Compound  Space group  System  measured  Method  Remark  Result
CuGa3As2Te2  P-4m2  -  -  LDA  -  K0 64 GPa
Fr2NaRuF6  Fm-3m  -  -  r²SCAN  -  effective density of states for holes at T = 300 K 2.6e+21 per cm³; energy offset ΔE to the next same-spin valence band 0.00 eV; energy distance to the opposite-spin VBM 0.37 eV
ZrTiInN  P-3m1  -  -  r²SCAN  metallic, and in good metals electrons carry most of the heat  B/G ratio 1.52; longitudinal wave speed cL 6.20 km/s; shear sound velocity 3.67 km/s; average sound speed v_avg 4.06 km/s; Debye temperature TD 481 K; theoretical minimum κL 1.2 W m-1 K-1
Sc2Rh12Si7  P-3  -  -  r²SCAN  -  E_f -0.97 eV/atom
ZrCr6Ge6  P6/mmm  -  -  r2SCAN+rVV10  doubtful: it includes the strain energy of another functional's geometry  E_f -0.10 eV/atom
LaPdCuZn  R3m  -  -  mBEEF  -  N(E) within ~0.2 eV of EF 0.569 states/eV per atom; mean Fermi velocity ⟨vF⟩ 5.224 10⁵ m/s
amorphous Ta67Si33 oxide  -  -  -  r2SCAN+rVV10  a learned potential made the glass  average Born effective charge of O -2.21 e; average Born effective charge of Si 3.94 e; average Born effective charge of Ta 5.76 e
SrMg2Ag2Ga2  R-3m  -  -  r²SCAN  -  shear modulus 22.9 GPa; Young's modulus 58.8 GPa; Poisson coefficient 0.28; volumetric mass density 5.24 g/cm^3; bulk modulus 41.9 GPa; universal anisotropy factor AU 1.6
CsK2YNb2O8  P-3m1  (0001) surface  -  r²SCAN  -  surface formation energy 0.40 J m-2
ordered AlTe0.75S0.25  P63mc  -  -  r2SCAN+rVV10  -  shear modulus 17 GPa; Young's modulus 42 GPa
C10H8CuN2O6V2  P-1  -  -  r2SCAN+rVV10  -  elastic constant C45 7.1 GPa; elastic constant C46 2.1 GPa; elastic constant C56 0.4 GPa
TmZrSb  I4/mmm  -  -  r²SCAN  -  total moment (4f moments not included) 0.19 μB per formula unit; non-4f contribution to the magnetisation 0.030 T; Fermi-level spin polarization in percent (4f moments excluded) -16
Ba3Ga2TiO8  P-3m1  -  -  r²SCAN  -  E_above_hull 67 meV per atom; cohesive energy per atom 5.61 eV/atom; volumetric mass density 5.82 g/cm^3
SrAs4  P41212  -  -  r2SCAN+rVV10  -  calculated minimum vertical gap between the valence and conduction bands 1.17 eV
Rb3Ac3PuO8  R-3m  -  -  r2SCAN+U  -  calculated minimum vertical gap between the valence and conduction bands 1.96 eV; calculated Eg^SOC 1.78 eV
Ba2YCu4O8  Cmmm  -  volume 13.42 Å³/atom (11 K, diffraction)  r2SCAN, at 300 K with vibrations  -  average volume per atom 13.6 Å^3/atom
CrTeSe4  C2/m  at 300 K  -  r2SCAN+rVV10  -  median heat-carrier speed in the most thermally conductive direction 1.9 km/s; median τph (heat carriers, highest-κ direction) 17 ps
CsLa2Ag3S5  Cmcm  -  -  r2SCAN+rVV10 shifted to the HSE06 gap  -  a-axis refractive index at 589 nm 2.62; n (E ∥ b, λ = 589 nm) 2.57; index of refraction for c-polarized light (589 nm) 2.69
Y2Rh3IrP4  P-4m2  -  -  r²SCAN  -  perceptual lightness L* 73; a* value 0.00; b* value 3; CIELAB chroma C* 3
Y(CN2)F  P21/m  point defect H(i)  -  r2SCAN with HSE06 band edges  -  E(+/-) - E_VBM 2.75 eV; E_CBM - E(+/-) 1.81 eV
C10H10N2NaO4ReS2  P-1  -  -  r2SCAN+rVV10  -  rhenium 5d occupation number per atom 5.0; DOS-weighted average of E − E_VBM over occupied Re 5d states -3.49 eV; carbon 2p occupation number per atom 2.6; DOS-weighted average of E − E_VBM over occupied C 2p states -5.37 eV; oxygen 2p occupation number per atom 4.8; DOS-weighted average of E − E_VBM over occupied O 2p states -4.30 eV
Mn2MoAl  P4/mmm  -  -  r2SCAN + spin-orbit coupling  -  MCA constant 0.38 MJ/m³; MCA energy 0.068 meV per magnetic atom; magnetic anisotropy field HK 0.88 T; κ (magnetic hardness) 0.64; upper bound on (BH)_max 227 kJ/m³; μ₀M_spin 1.07 T
Ag2ScInO4  P-3m1  -  -  r²SCAN  -  shear modulus 35.2 GPa; Young's modulus 97.0 GPa; Poisson coefficient 0.38; volumetric mass density 6.40 g/cm^3; bulk modulus 127 GPa; universal anisotropy factor AU 6.8
CaZn3Al4  P4/mmm  -  -  r²SCAN  -  ε2 at 0.5 eV excluding the intraband (Drude) term 45; ε2 at 0.75 eV excluding the intraband (Drude) term 37; ε2 at 1 eV excluding the intraband (Drude) term 30; ε2 at 1.25 eV excluding the intraband (Drude) term 22; ε2 at 1.5 eV excluding the intraband (Drude) term 19; ε2 at 2 eV excluding the intraband (Drude) term 27